PBEsol+DMFT at 600 K, paramagnetic run on layered perovskite Sr2MoO4 (space group I4/mmm) finished: DFT+DMFT mass enhancement factor = 2.2, DMFT Sommerfeld coefficient per mole of formula units = 15.1 mJ/(mol K²), maximum instantaneous local moment along a single axis (DMFT) = 1.89 μ_B, maximum single-axis long-lived local moment of the paramagnetic phase from DMFT = 1.0 μ_B, gap in the paramagnetic DMFT spectral function = 0.0 eV [experiment: Sommerfeld coefficient 11.97 mJ/(mol K²) (below 10 K, by heat-pulse calorimetry, on a polycrystal), band gap 0 eV (a metal, no gap)]